1. LaB3N4 in P-6m2, hexagonal: DFT-HSE06 calculated band gap E_g 2.70 eV
2. tetragonal barium peroxide in I4/mmm, tetragonal, sheared by +1.5% between the [110] and [001] axes: HSE06@PBE calculated band gap E_g 3.95 eV
3. EuBe2Si2O7 in C2, monoclinic: DFT-r2SCAN calculated direct gap E_g^dir 1.59 eV
4. InP (indium(III) phosphide), under uniaxial strain of +2.4% in the [110] direction: DFT-PBEsol volume 25.6 Å³/atom [observed: unstrained InP (F-43m): volume 25.41 Å³/atom (diffraction)]
5. TcAgP4 in C2/m, monoclinic: DFT-r2SCAN density ρ 5.32 g/cm^3, energy relative to competing phases 159 meV/atom, cohesive energy 4.03 eV/atom
6. MgCu in Pm-3m, cubic: DFT-r2SCAN density ρ 4.81 g/cm^3, energy relative to competing phases 50 meV/atom, cohesive energy 2.86 eV/atom, DOS at the Fermi level 0.28 per eV per atom
7. NaLiF2 in P3m1, trigonal: r2SCAN+rVV10 total (electronic + ionic) dielectric constant 5.1
8. KTaO3 in Pm-3m, +2% biaxial strain in the (001) plane: DFT-r2SCAN density ρ 6.752 g/cm^3, average nearest-neighbor distance ⟨d_NN⟩ 2.178 angstrom, shortest center-to-vertex distance in the O coordination polyhedron 1.984 angstrom, longest O bond length in the first coordination shell 2.038 angstrom, (001) out-of-plane strain -0.689 % [observed: unstrained KTaO3 (cubic, Pm-3m): density 7.015 g/cm³ (single crystal)]
9. ZnGe5As2 in P-4m2, tetragonal: r2SCAN+rVV10 calculated band gap E_g 0.00 eV
10. AcBiFe2O6 in Cm: DFT-HSE06 calculated direct gap E_g^dir 3.50 eV
11. La3PbTe4 in Pm-3m, cubic: PET-OMAD-S (machine-learned potential) v_t (polycrystal) 1.399 km/s, Θ_D (elastic) 147.2 K
12. AlSb (aluminum antimonide), under uniaxial strain of +1.5% in the [110] direction: DFT-PBEsol calculated minimum direct energy gap 1.357 eV [observed: unstrained AlSb (F-43m): smallest direct gap 2.22 eV]
13. AsTeI in C2/m: r2SCAN+rVV10 with independent particles and HSE06's gap ε_∞ (IPA) 13.47, polarization-dependent absorption edge shift 0.14 eV, linear absorption coefficient at a wavelength of 589 nm 27.53 per μm
14. Ti5CuSb2 in I4/mcm, tetragonal: DFT-r2SCAN (remark: the magnetic order is undecided) largest local moment 0.11 μB, μ_0M_s 0.04 T, absolute spin polarisation at the Fermi level 17 %, lowest energy among non-FM spin configurations, referenced to FM 0.0 meV per magnetic atom
15. YNiSi in Pnma, orthorhombic: DFT-r2SCAN heat of formation -0.83 eV/atom
16. rocksalt rubidium chloride: DFT-PBEsol total (electronic + ionic) dielectric constant 5.4 [observed: static permittivity 5.2 (NaCl type)]
17. AgScO2 in P63/mmc: DFT-r2SCAN density ρ 5.57 g/cm^3, energy relative to competing phases -32 meV/atom, cohesive energy 5.64 eV/atom
18. LiSiON in Pca21, orthorhombic: DFT-r2SCAN density ρ 2.76 g/cm^3, energy relative to competing phases -15 meV/atom, cohesive energy 5.51 eV/atom
19. NaBiSI2 in Cmcm, orthorhombic: DFT-r2SCAN density ρ 5.29 g/cm^3, energy relative to competing phases 80 meV/atom, cohesive energy 2.57 eV/atom
20. Cs3PoBr in P3m1, trigonal: r2SCAN+rVV10 density ρ 4.27 g/cm^3, energy relative to competing phases 68 meV/atom, cohesive energy 2.69 eV/atom
21. Ga2SnI2 in I-4m2: r2SCAN+rVV10 density ρ 4.89 g/cm^3, energy relative to competing phases 73 meV/atom, cohesive energy 2.73 eV/atom
22. Ti2VCN2 in I4mm: PET-OMat-S (machine-learned potential) lowest zone-centre optic mode frequency (negative when imaginary) 191.8 cm^-1
23. Zn4Te3O in P-43m: PET-OMAD-S (machine-learned potential) Voigt–Reuss–Hill shear modulus 28.25 GPa, E_Hill 73.63 GPa, highest phonon frequency at q = 0 for the cell used in the calculation 342.2 cm^-1, mixing energy relative to ZnTe and ZnO in the F-43m structure 165.4 meV/atom, Poisson's ratio (Voigt–Reuss–Hill average) 0.303, polycrystalline longitudinal sound velocity 4.100 km/s
24. Sc4Ag3Rh in Im-3m, cubic: PET-OMAD-S (machine-learned potential) Voigt–Reuss–Hill shear modulus 37.83 GPa, E_Hill 100.7 GPa, highest phonon frequency at q = 0 for the cell used in the calculation 243.8 cm^-1, mixing energy relative to ScRh and ScAg in the Pm-3m structure 32.75 meV/atom, Poisson's ratio (Voigt–Reuss–Hill average) 0.331, polycrystalline longitudinal sound velocity 4.676 km/s
25. beta′-MgAg, ε_biax = +1.5% in the (001) plane: EAM (force field) lowest zone-centre optic mode frequency (negative when imaginary) 226.7 cm^-1
26. Ba2Fe3NiAs4 in P-1, triclinic: DFT-r2SCAN density ρ 6.33 g/cm^3, energy relative to competing phases 5 meV/atom, cohesive energy 4.11 eV/atom, DOS at the Fermi level 0.45 per eV per atom
27. alpha-Sn in Fd-3m, +1.6% biaxial strain in the (110) plane, other dimensions held: PET-OMat-S (machine-learned potential) strain energy per atom 4.188 meV/atom, average in-plane stress (tensile positive) 1.112 GPa
28. KOsO4 in I41/a, transition: Néel: r2SCAN linear response θ_CW (linear response) -46 K, magnon bandwidth from linear-response theory 27 meV, spin-wave velocity v_sw from linear-response theory 12.8 km/s
29. Janus SnSSe in P3m1, trigonal, sheet, 1-layer slab: PBE+D3(BJ) cleavage energy E_cl 0.34 J m⁻²
30. SrScHO2 in P4/mbm, tetragonal: DFT-r2SCAN total magnetic moment per atom 0.00 μB per atom
31. YRu2P2 in I4/mmm: PBEsol, at 300 K with vibrations V(300 K) from PBEsol including phonons 15.39 Å³/atom
32. Ca2PdCu2Zn4 in C2/m, monoclinic: PET-OMat (∂P/∂T)_V at room temperature (MLIP) 4.05 MPa/K